PET-OMat-S (machine-learned potential) predicts that Li8Zn [#139] has an E_form of -0.1 eV atom⁻¹. HSE06 gives Ag2AlGeS4 [I-4] a maximum absolute site-projected moment within Ge spheres of 0.16 Bohr magnetons and a maximum absolute site-projected moment within S spheres of 0.11 Bohr magnetons. r2SCAN predicts that GeMn4V3 [#47] has a stiffness coefficient c44 of 51.1 GPa, a stiffness coefficient c55 of 100 GPa and a stiffness coefficient c66 of 95.2 GPa. r²SCAN + spin-orbit coupling gives valence-band holes in AlAsGaP [#160] a thermopower at 600 K for a doping level of 1e+18 cm⁻³ of 604 μV K⁻¹, a thermopower at 600 K for a doping level of 1e+19 cm⁻³ of 408 μV K⁻¹, a thermopower at 600 K for a doping level of 1e+20 cm⁻³ of 228 μV K⁻¹ and a thermopower at 600 K for a doping level of 1e+21 cm⁻³ of 93 μV K⁻¹. r²SCAN+rVV10 predicts that CuPbRbS2 [#13] has a shortest Cu–S distance of 2.14 Å, a shortest Pb–S distance of 2.75 Å and a shortest Rb–S distance of 3.36 Å. PBEsol gives Ga2SbSe4 [#87] (keeping the Ga2SbS4 lattice) a lowest Γ-point phonon frequency excluding acoustic modes (imaginary reported as negative) of -42.06 cm-1. r2SCAN gives Bi2GeTi4 [#140] an average Ti Bader charge of 1.02 e, an average Ge Bader charge of -1.64 e and an average Bi Bader charge of -1.22 e. r2SCAN predicts that Ag2Au8Rh [#12] has an imaginary part of the dielectric constant due to interband transitions at 0.5 eV of 75, an imaginary part of the dielectric constant due to interband transitions at 0.75 eV of 40, an imaginary part of the dielectric constant due to interband transitions at 1 eV of 45, an imaginary part of the dielectric constant due to interband transitions at 1.25 eV of 36, an imaginary part of the dielectric constant due to interband transitions at 1.5 eV of 27 and an imaginary part of the dielectric constant due to interband transitions at 2 eV of 14. r²SCAN+rVV10 gives non-crystalline C:H (24 at.% H, ρ = 2.646 g/cm³) (remark: a learned potential made the glass; the glass is under strong stress) a scalar pressure P of 19.4 GPa. r2SCAN predicts that O7S2Sr2 [#8] has a bulk modulus divided by modulus of rigidity of 2.10, a longitudinal wave velocity of 4.18 km/s, a speed of sound (transverse waves) of 2.25 km/s, an average elastic wave velocity vm of 2.51 km/s, a Debye temperature of 304 K and an amorphous limit of the lattice thermal conductivity of 0.79 W/m·K. r²SCAN+rVV10 predicts that Ag2GaInTe4 [#82] has an electric field gradient Vzz at In of -0.70 ×10²¹ V/m², an In quadrupolar asymmetry parameter ηQ of 0.00, an unsigned quadrupole coupling constant (QCC) of In of 13.0 MHz, a position of the highest-frequency peak in the indium NQR spectrum of 2.16 MHz, an electric field gradient Vzz at Ga of 0.168 ×10²¹ V/m² and a Ga quadrupolar asymmetry parameter ηQ of 0.00. r²SCAN+rVV10 predicts that ordered WSe0.5S1.5 [#6] (remark: without LO-TO splitting) has a top zone-centre optical mode of 429 cm-1. r²SCAN+rVV10 gives AsHgRbSe3 [#11] an As 4p PDOS per atom integrated over occupied states of 2.7, a Se 4p PDOS per atom integrated over occupied states of 4.7 and a VBM-referenced center of mass of the occupied Se 4p partial DOS of -2.06 eV. r2SCAN predicts that Sr7CuPd8F48 [P1] has an average volume per atom of 14 Å³ per atom. r²SCAN+rVV10 gives the (1 1 0) facet of zincblende cadmium telluride [#216] a surface energy γ of 0.4 J/m2. PBEsol predicts that In2BiSb [P-4m2] has an average volume per atom of 36 Å³ per atom. LDA gives CTaW2 [#65] a D(E) averaged from about 0.2 eV below to about 0.2 eV above EF of 0.634 states/eV per atom and an average Fermi velocity of 3.529 10⁵ m/s. PBEsol gives La5CS4 [I4/m] an average volume per atom of 24 Å³ per atom. r²SCAN with HSE06 band edges gives Ba on Rb's site in RbTmP4O12 [P21/c] (in the growth that favours it most) a ΔHf (EF = E_VBM + Eg/2) of 0.71 eV. r2SCAN gives Si2Ti3 [#127] a Δa/a (%) per 1% ΔV/V of 0.26 and a Δc/c (%) per 1% ΔV/V of 0.49. r2SCAN gives In2PdSnSr [#107] a partial DOS of Sr 4d states at EF per eV and Sr atom of 0.27, a partial DOS of Pd 4d states at EF per eV and Pd atom of 0.20, a partial DOS of In 5s states at EF per eV and In atom of 0.094, a partial DOS of In 5p states at EF per eV and In atom of 0.27, a partial DOS of Sn 5s states at EF per eV and Sn atom of 0.021 and a partial DOS of Sn 5p states at EF per eV and Sn atom of 0.43. r2SCAN gives LaNiAs [I41md] a K0 of 103 GPa. r²SCAN+rVV10 gives non-crystalline Al25.8Si13.9O48.3N12.1 (remark: a learned potential made the glass; this method failed its lab check; its conductivities tend to be low) a κAF(100 K) of 0.511 W/m·K, a κAF(150 K) of 0.803 W/m·K, a κAF(200 K) of 1.03 W/m·K, a κAF(250 K) of 1.19 W/m·K, a κAF(400 K) of 1.47 W/m·K and a κAF(500 K) of 1.57 W/m·K. HSE06 gives tin at the gallium position (Sn_Ga) in IGZO [#10] (ordered alloy) a total magnetization for charge state q = +1 of 0 Bohr magnetons. r2SCAN gives silver aluminium sulfide [#33] an ω_max of 496 cm-1, a highest long-wavelength LO phonon frequency ωLO of 496 cm-1, an average phonon frequency ⟨ω⟩ of 230 cm-1, a first-moment Debye temperature of 441 K, a widest phononic band gap of 39 cm-1 and an E_ZPE of 42.7 meV/atom. r²SCAN+rVV10 predicts that Br2I2SeTl6 [#12] has an average atomic basin volume of thallium from Bader analysis of 32.3 Å³, an average atomic basin volume of selenium from Bader analysis of 33.5 Å³, an average atomic basin volume of iodine from Bader analysis of 45.8 Å³ and an average atomic basin volume of bromine from Bader analysis of 34.0 Å³. r2SCAN predicts that Ga16Hf6Pd7 [#225] has a Ga 4p PDOS per atom integrated over occupied states of 2.2 and a band center ε_4p − EF of occupied Ga states of -4.19 eV. PBEsol gives monoclinic tungsten(VI) oxide [#14] (biaxially strained by +1% in the (010) plane) a cell parameter a of 7.719 Å, a unit cell dimension b of 7.484 Å, a c-axis length of 10.89 Å, a crystal density of 6.913 g/cc, an average distance from each atom to its closest neighbor of 1.801 Å and a minimum distance from W to its nearest neighbors of 1.781 Å. When WO3 (monoclinic, P21/c) is measured, a = 7.297, b = 7.528, c = 7.68 Å (powder, P21/n setting, XRD Rietveld refinement, on the paper's own axes). When unstrained WO3 (P21/c) is measured, the density is 7.16 g/cm³ (specific gravity). r2SCAN gives CsLi7O14P4 [#2] an electron density-of-states effective mass of 0.61 mₑ, a conduction band effective density of states Nc at 300 K of 1.2e+19 cm⁻³, an energy distance from the lowest conduction band to the next of 0.81 eV, a hole effective mass of 18 mₑ, a density of states effective mass of holes of 15 mₑ and a VB effective density of states at 300 K of 1.4e+21 cm⁻³. r2SCAN predicts that Ga2In2Mg5 [#64] has a real part of the dielectric function at 633 nm of -23 and an absorptive part ε2 of the complex permittivity for 633 nm light of 22. r2SCAN gives InNa3Pt [#187] an average volume per atom of 25 Å³ per atom. HSE06 predicts that beta-lithium orthotantalate [#15] (ε_[001] = -1%, uniaxial) has an average volume per atom of 9 Å³ per atom. In the lab, unstrained Li3TaO4 (C2/c) shows a volume of 9.43 Å³/atom (293 K, diffraction).